Computed values

At the the RPA on the volume (on PBEsol's orbitals) level, monoclinic InNaSi2O6 (C2/c, No. 15) shows an equilibrium volume V0 within the random phase approximation (RPA) of 11.65 Å^3/atom. As measured, it has a volume of 11.59 Å³/atom (diffraction).